crystal	space group	case	theory	remark	result	lab value
TiW7	Im-3m, cubic	-	GGA-PBEsol	doubtful	electron-phonon coupling constant λ 0.191	-
B2 TiRu	Pm-3m, cubic	-	GGA-PBEsol	-	electron-phonon coupling constant λ 0.140; electrons' mean free path at 300 K 34.05 nm	-
1T-palladium ditelluride	-	uniaxial [11-20] strain of -4.5%	GGA-PBEsol	-	electron-phonon coupling constant λ 0.488; electrons' mean free path at 300 K 8.232 nm	unstrained PdTe2 (P-3m1): electron–phonon coupling constant 0.59 (polycrystal, by McMillan's formula, McMillan formula with mu* = 0.13)
cubic tantalum carbide	-	5 GPa	GGA-PBEsol	-	electron-phonon coupling constant λ 0.727; electrons' mean free path at 300 K 5.093 nm	TaC (rock salt, Fm-3m) at ambient pressure: electron–phonon coupling constant 0.65 (powder, by McMillan's formula, specific heat and Tc with McMillan formula)
body-centered cubic sodium	-	2 GPa	r²SCAN	-	electron-phonon coupling constant λ 0.115; electrons' mean free path at 300 K 62.42 nm	Na (Im-3m) at ambient pressure: electron–phonon coupling constant 0.16 (empirical, from tunnelling, Tc and specific heat)
Mo (molybdenum)	-	+1.5% shear deformation between [110] and [001]	GGA-PBEsol	-	electron-phonon coupling constant λ 0.430; electrons' mean free path at 300 K 12.65 nm	unstrained Mo (bcc, Im-3m): electron–phonon coupling constant 0.41
CuPd	Pm-3m, cubic	in the unit cell of BePd	r²SCAN	-	electron-phonon coupling constant λ 0.088; electrons' mean free path at 300 K 41.21 nm	-
hR3-calcium disilicide	-	+2.4% [1-100] uniaxial strain, lateral dimensions fixed	GGA-PBEsol	-	electron-phonon coupling constant λ 0.166; electrons' mean free path at 300 K 13.64 nm	-
bcc lithium metal	-	1 GPa	r²SCAN	-	electron-phonon coupling constant λ 0.480; electrons' mean free path at 300 K 12.45 nm	Li (phase not stated) at ambient pressure: electron–phonon coupling constant 0.25 (point-contact (transport-like) lambda, free-electron model, point-contact spectroscopy)
NaCl-type scandium arsenide	-	-	r²SCAN	-	electron-phonon coupling constant λ 0.100; electrons' mean free path at 300 K 31.22 nm	-
rock-salt scandium monosulfide	-	-	r²SCAN	-	electron-phonon coupling constant λ 0.916; electrons' mean free path at 300 K 2.599 nm	electron–phonon coupling constant 0.61 (rocksalt, ceramic, by McMillan's formula, specific heat with McMillan formula)
TiN (titanium nitride)	-	-	GGA-PBEsol	-	electron-phonon coupling constant λ 0.671; electrons' mean free path at 300 K 4.355 nm	-
D022 titanium trialuminide	I4/mmm, tetragonal	uniaxial [110] strain of +1%	GGA-PBEsol	-	electron-phonon coupling constant λ 0.167; electrons' mean free path at 300 K 14.56 nm	-
CsCl-type RuZr	-	-	GGA-PBEsol	-	electron-phonon coupling constant λ 0.171; electrons' mean free path at 300 K 31.60 nm	-
ZnPt	P-6m2, hexagonal	in the unit cell of LiPt	GGA-PBEsol	doubtful	electron-phonon coupling constant λ 0.262	-
Ag (silver)	-	1.5 GPa	r²SCAN	-	electron-phonon coupling constant λ 0.133; electrons' mean free path at 300 K 52.33 nm	Ag (Fm-3m) at ambient pressure: electron–phonon coupling constant 0.1 (point-contact (transport-like) lambda, free-electron model, point-contact spectroscopy)